DFT results

According to DFT (r2SCAN), rhombohedral Ru2Os2B3 in R3m, no. 160 has a volume of 10.7 Å³/atom.
In the lab, LiCoO2 (R-3m) shows a volume of 8.06 Å³/atom (diffraction). According to DFT (r2SCAN), layered LiCoO2 in R-3m has a volume of 8.0 Å³/atom.
At the DFT (r2SCAN) level, TlAgHfTe3 in Cmcm shows a volume of 29.8 Å³/atom.
According to DFT (r2SCAN), orthorhombic K2SnSe2 in Pnma, no. 62 has a volume of 34.6 Å³/atom.
At the AM05 level, TaNb2 in Fd-3m shows a volume of 18.1 Å³/atom.
At the r2SCAN+rVV10 level, orthorhombic Na2PtSe2 in Immm, no. 71 shows a volume of 22.0 Å³/atom.
According to DFT (r2SCAN), FeNiSi2 in P21 has a volume of 10.8 Å³/atom.
Experiment gives unstrained HfPtSi (Pnma) a volume of 15.91 Å³/atom (diffraction). At the PET-OMat-S (machine-learned potential) level, HfPtSi in F-43m (+2.4% biaxial strain in the (001) plane) shows a volume of 19.3 Å³/atom.
At the WC level, half-Heusler ScPdSb in F-43m, no. 216 shows a volume of 20.8 Å³/atom.
According to DFT (r2SCAN), cubic NaCu4FeO8 in F-43m, no. 216 has a volume of 10.4 Å³/atom.
At the r2SCAN+rVV10 level, cubic Cs3BiF6 in Fm-3m, no. 225 shows a volume of 25.1 Å³/atom.
At the DFT (r2SCAN) level, LaRh5Pd2In9 in Amm2 shows a volume of 19.2 Å³/atom.
According to r2SCAN+rVV10, hexagonal MoPoSe2 in P-6m2, no. 187 has a volume of 24.9 Å³/atom.
Experiment gives Pt3Sn (Pm-3m) at ambient pressure a volume of 16.00 Å³/atom (diffraction). According to DFT-LDA, Cu3Au-type Pt3Sn (at 3 GPa) has a volume of 15.5 Å³/atom.
When Ba2CaMoO6 (Fm-3m) is measured, the volume is 14.71 Å³/atom (diffraction). At the r2SCAN+U level, monoclinic Ba2CaMoO6 in C2/m, no. 12 shows a volume of 14.8 Å³/atom.
When NiSe (P63/mmc) is measured, the volume is 15.51 Å³/atom (diffraction). At the DFT (r2SCAN) level, hexagonal nickel(II) selenide in P63/mmc, no. 194 shows a volume of 15.2 Å³/atom.
At the r2SCAN+rVV10 level, monoclinic Rb2Pt3O8 in C2/m, no. 12 shows a volume of 15.9 Å³/atom.
Experimentally, TiZn3 (Pm-3m) has a volume of 15.20 Å³/atom (diffraction). According to DFT (PBEsol), cubic TiZn3 in Fm-3m, no. 225 has a volume of 14.1 Å³/atom.
According to MACE-MPA-0 (machine-learned potential), tetragonal RuNiAgAl2 in I4mm, no. 107 has a volume of 14.3 Å³/atom.
At the PBE+D3(BJ) level, trigonal ZnSiN2 (zinc silicon nitride) in P3m1, no. 156 (biaxial ε_∥ = -2%, (0001) plane) shows a volume of 10.2 Å³/atom.
In experiments on Zr5Ir3 (P6122), the volume is 20.09 Å³/atom (diffraction). According to DFT (r2SCAN), Zr5Ir3 in P63/mcm has a volume of 19.3 Å³/atom.
According to DFT (PBEsol), trigonal In2AlP3 in P3m1, no. 156 has a volume of 23.7 Å³/atom.
In the lab, HfRu (Pm-3m) shows a volume of 16.77 Å³/atom (diffraction). According to DFT (r2SCAN), B2 HfRu in Pm-3m has a volume of 16.8 Å³/atom.
At the DFT-LDA level, Sc3AlN4 in Pm-3m shows a volume of 10.4 Å³/atom.
At the DFT (r2SCAN) level, monoclinic Fe2In2Cr7S16 in Pm, no. 6 shows a volume of 19.2 Å³/atom.
According to DFT (r2SCAN), NiMn2F6 in P42/mnm has a volume of 12.3 Å³/atom.
At the r2SCAN+rVV10 level, Li2ErYTe4 in R-3m shows a volume of 28.3 Å³/atom.
As measured, TaIr3 (Pm-3m) has a volume of 14.70 Å³/atom (diffraction). At the DFT (PBEsol) level, Cu3Au-type TaIr3 shows a volume of 14.7 Å³/atom.
In the lab, TlCu2S2 (I4/mmm) shows a volume of 19.09 Å³/atom (diffraction). According to HSEsol, tetragonal TlCu2S2 in I4/mmm, no. 139 has a volume of 18.3 Å³/atom.
In experiments on CaFCl (P4/nmm) at ambient pressure, the volume is 17.23 Å³/atom (diffraction). At the DFT (PBE) level, rorisite (CaFCl) in P4/nmm (at 6 GPa) shows a volume of 16.1 Å³/atom.
According to r2SCAN+U, tetragonal CaMnCl4 in I41/a, no. 88 has a volume of 24.4 Å³/atom.
At the r2SCAN+rVV10 level, NiTa2S5 in Cmcm shows a volume of 19.7 Å³/atom.